Calculated properties

[DFT-HSE06] monoclinic C26H36N2O10Zn (C2, No. 5): calculated min. direct gap = 5.04 eV, calculated band gap including spin-orbit coupling = 5.02 eV
[DFT-HSE06] orthorhombic FeGd3O6 (Cmc21, No. 36): calculated min. direct gap = 4.57 eV, mass density = 7.44 g/cm³, energy above the lowest-energy combination of other phases = 3 meV atom⁻¹
[DFT-HSE06] Rb2NaScBr6 (Fm-3m): calculated min. direct gap = 4.52 eV, calculated band gap including spin-orbit coupling = 4.41 eV, calculated direct band gap with SOC = 4.41 eV
[DFT-HSE06] triclinic Bi2O21S6 (P-1, No. 2): calculated min. direct gap = 6.06 eV, calculated band gap including spin-orbit coupling = 4.85 eV, calculated direct band gap with SOC = 4.89 eV
[GW (G₀W₀@r2SCAN)] monoclinic As2GaLiO7 (C2, No. 5): calculated min. direct gap = 6.23 eV, quasiparticle renormalization factor Z at the VBM = 0.78, CBM quasiparticle weight Z = 0.84, calculated band gap including spin-orbit coupling = 6.16 eV, calculated direct band gap with SOC = 6.24 eV
[DFT-HSE06] tetragonal Ag2MnSe4Si (I-42m, No. 121): calculated min. direct gap = 1.86 eV
[DFT-HSE06] monoclinic Cu2HgS3SeSn (Cm, No. 8): calculated min. direct gap = 0.62 eV
[HSE06+D3] orthorhombic Be4Po3Se (Pmn21, No. 31): calculated min. direct gap = 2.59 eV, calculated band gap including spin-orbit coupling = 1.88 eV, mass density = 7.14 g/cm³
[DFT-HSE06] rhombohedral Cr2MoO6Y (R3, No. 146): calculated min. direct gap = 3.55 eV
[r2SCAN+rVV10] monoclinic Al2O4Sr: calculated min. direct gap = 4.97 eV; vs experiment: optical gap 6.5 eV (onset of fundamental absorption in VUV spectra)
[DFT-HSE06] Au3F8 (P21/c): calculated min. direct gap = 2.99 eV
[DFT-r2SCAN] monoclinic Li2MgPuSe4 (P2/m, No. 10): calculated min. direct gap = 0.78 eV, calculated band gap including spin-orbit coupling = 0.68 eV
[DFT-HSE06] monoclinic Ag5F6Li (C2/m, No. 12): calculated min. direct gap = 1.68 eV, calculated band gap including spin-orbit coupling = 1.63 eV
[DFT-HSE06] tetragonal O4Sr5 (I4/m, No. 87): calculated min. direct gap = 1.46 eV, calculated band gap including spin-orbit coupling = 0.56 eV
[DFT-HSE06] monoclinic C15H12BrN3O (P21, No. 4): calculated min. direct gap = 3.76 eV, calculated band gap including spin-orbit coupling = 3.76 eV
[DFT-HSE06] orthorhombic O3SiZn (Ibam, No. 72): calculated min. direct gap = 5.79 eV, calculated band gap including spin-orbit coupling = 5.70 eV
[r2SCAN+U] MgCoSnO4 (Imma): calculated min. direct gap = 1.99 eV, calculated band gap including spin-orbit coupling = 1.99 eV
[DFT-HSE06] Sr2SeS (R3m): calculated min. direct gap = 3.73 eV, calculated band gap including spin-orbit coupling = 3.16 eV, calculated direct band gap with SOC = 3.68 eV
[DFT-HSE06] orthorhombic F6MoPbRb (Imma, No. 74): calculated min. direct gap = 3.22 eV
[DFT-HSE06] cubic Ir2MgO4 (Fd-3m, No. 227): calculated min. direct gap = 2.92 eV, calculated band gap including spin-orbit coupling = 2.81 eV
[PBE0] Ba4Ca2Si6O12(CN2)3N2 (P-1): calculated min. direct gap = 5.77 eV, calculated band gap including spin-orbit coupling = 5.67 eV, mass density = 3.59 g/cm³, energy above the lowest-energy combination of other phases = 43 meV atom⁻¹
[r2SCAN+U] rhombohedral FeO3Rh (R-3, No. 148): calculated min. direct gap = 1.26 eV
[DFT-HSE06] tetragonal Cl2F5K3Zn2 (I4/mmm, No. 139): calculated min. direct gap = 6.04 eV, calculated band gap including spin-orbit coupling = 6.03 eV
[GW (G₀W₀@r2SCAN)] rhombohedral As4Ga4SZn (R3m, No. 160): calculated min. direct gap = 1.55 eV, quasiparticle renormalization factor Z at the VBM = 0.78, CBM quasiparticle weight Z = 0.79, calculated band gap including spin-orbit coupling = 1.45 eV, calculated direct band gap with SOC = 1.45 eV